{"compound": "cadmium zinc telluride CdZn₄Te₅", "space_group": "No. 82", "method": "r²SCAN", "density [g/cm^3]": 5.64, "signed distance to the hull of all other phases (positive above) [meV per atom]": 4, "cohesive energy [eV/atom]": 2.39}
{"compound": "intermetallic Y₂RhIn₈", "space_group": "No. 123", "method": "r²SCAN", "rigidity modulus [GPa]": 35.2, "modulus of elasticity in tension [GPa]": 90.6, "Poisson's ratio ν": 0.29, "density [g/cm^3]": 7.73, "inverse volume compressibility [GPa]": 70.7, "elastic anisotropy index Aᵁ": 0.05}
{"compound": "K₂Ti₄O₉ (potassium tetratitanate)", "space_group": "No. 12", "method": "HSE", "calculated minimum direct band gap [eV]": 4.88, "expt.": "band gap 3.54 eV (optical absorption edge)"}
{"compound": "tungsten aluminum boride WAlB₄", "space_group": "No. 71", "method": "r²SCAN", "DOS at E_F with SOC [per eV per atom]": 0.32, "cohesive energy with SOC [eV/atom]": 6.09}
{"compound": "strontium lead selenide Sr₄PbSe₅", "space_group": "No. 87", "method": "r2SCAN+rVV10", "6s-projected electron count per Pb site in the occupied bands": 2.0, "barycentre of the filled part of the Pb 6s band referenced to the valence band edge E_v [eV]": -6.81, "6p-projected electron count per Pb site in the occupied bands": 1.7, "4p-projected electron count per Se site in the occupied bands": 5.3, "barycentre of the filled part of the Se 4p band referenced to the valence band edge E_v [eV]": -1.49}
{"compound": "Cd3MgSeTe3", "space_group": "R3m", "method": "r²SCAN", "softest optical mode frequency at q = 0 (negative if unstable) [cm^-1]": 25.02}
{"compound": "lead zirconium oxide Pb₆ZrO₈", "space_group": "No. 14", "system": "(100) face", "method": "r²SCAN", "surface energy σ [J m-2]": 0.05}
{"compound": "V₃TeCl₇", "space_group": "No. 156", "method": "r2SCAN+U+rVV10", "energy above hull (E_hull) [meV per atom]": 143, "density [g/cm^3]": 3.27, "formation energy E_f calculated with spin–orbit coupling (SOC) [eV/atom]": -1.287}
{"compound": "zinc-blende ZnS", "space_group": "F-43m", "system": "Al on Zn's site next to interstitial H", "method": "HSE", "ε(0/2+) − E_v [eV]": 1.37, "E_c − ε(0/2+) [eV]": 2.01}
{"compound": "intermetallic W₃Rh₂Pt", "space_group": "No. 123", "method": "r²SCAN", "electron-phonon resistivity at 300 K [micro-ohm cm]": 12.4}
{"compound": "SrNiTeO₆", "space_group": "No. 149", "system": "p-type conduction", "method": "r2SCAN+U+SOC", "remark": "The holes are so heavy that they may hop rather than move in bands, which the calculation assumes", "largest ratio of power factor to scattering time at 300 K [×10¹⁰ W/(m K² s)]": 12, "largest ratio of power factor to scattering time at 600 K [×10¹⁰ W/(m K² s)]": 17, "largest ratio of power factor to scattering time at 900 K [×10¹⁰ W/(m K² s)]": 17}
{"compound": "intermetallic TaNbPd₄", "space_group": "No. 65", "system": "(001) in-plane biaxial strain of +2%", "method": "r²SCAN", "largest Nb–ligand distance in the first coordination shell [Å]": 2.907, "relative change in the (001) interplanar spacing [%]": -1.379}
{"compound": "SrAs₃ (strontium triarsenide)", "space_group": "No. 12", "method": "r2SCAN+SOC", "remark": "The undoped crystal's own electrons and holes change the coefficient by 10 μV/K or more up to 10²⁰ per cm³ at 300 K, up to 10²⁰ at 600 K and up to 10²⁰ at 900 K, and the second set's often at heavier doping and lower temperature too. Those values, of which some even have their sign reversed, hang on the overlap, and on giving electrons and holes the same relaxation time. r2SCAN can close a real gap", "zero-doping Seebeck coefficient at 300 K in the third most conductive principal direction [μV/K]": 8, "zero-doping Seebeck coefficient at 600 K in the third most conductive principal direction [μV/K]": -34, "zero-doping Seebeck coefficient at 900 K in the third most conductive principal direction [μV/K]": -73}
{"compound": "FrAlO2", "space_group": "Fd-3m", "method": "PET-MAD-S 1.6+D3(BJ) (machine-learned potential)", "softest optical mode frequency at q = 0 (negative if unstable) [cm^-1]": 95.66}
{"compound": "KEu(CO₃)₂", "space_group": "No. 15", "method": "r²SCAN", "hole effective mass along b [m0]": 1.4, "hole effective mass at 9° from the normal to the bc plane [m0]": 2.3, "hole mass 9° off the c-axis [m0]": 16}
{"compound": "A15 V₃Ir", "system": "(100) face", "method": "r²SCAN", "surface energy σ [J m-2]": 3.17}
{"compound": "MnFe3Si4", "space_group": "R3", "system": "(2-1-13) surface", "method": "r²SCAN", "surface energy σ [J m-2]": 2.08}
{"compound": "barium cadmium phosphide BaCd₂P₂", "space_group": "No. 164", "method": "r2SCAN+SOC", "SOC-induced split-off energy of the valence band [eV]": 0.066, "valence-band spin splitting Δ_v [meV]": 0.00, "valence-band spin-splitting coefficient α [eV Å]": 0.00, "magnitude of the conduction-band spin splitting [meV]": 0.00, "conduction band spin splitting parameter α_c [eV Å]": 0.00}
{"compound": "intermetallic RuOs₂", "space_group": "No. 63", "system": "dilute solid solution of copper", "method": "r²SCAN", "Cu solution enthalpy [eV]": 1.17, "ΔH_sol(Cu) at saturation [eV]": 1.17, "volume change per Cu solute atom [Å³]": -1.4, "ΔH_sol(saturation) − ΔH_sol(elemental reference) [eV]": 0.00}
{"compound": "intermetallic TaCu₄Au", "space_group": "No. 216", "system": "197Au Mössbauer parameters", "method": "r²SCAN", "quadrupolar splitting for Au [mm/s]": 0.00}
{"compound": "yttrium scandium zirconium nitride YScZr₂N₄", "space_group": "No. 166", "method": "isotropic Eliashberg theory in PBEsol", "isotropic Eliashberg T_c [K]": 1.2}
{"compound": "nickel tin antimonide Ni₆SnSb", "space_group": "No. 187", "method": "LDA (VWN)", "electronic DOS in a window of about ±0.2 eV centered on the Fermi energy [states/eV per atom]": 0.655}
{"compound": "TiTeS", "space_group": "P21/m", "method": "r2SCAN+rVV10", "bandgap calculated with spin–orbit coupling (SOC) [eV]": 0.00}
{"compound": "ZrTiTaVN₂", "space_group": "No. 28", "system": "2/2 superlattice", "method": "HLE17", "electronic DOS in a window of about ±0.4 eV centered on the Fermi energy [states/eV per atom]": 0.550}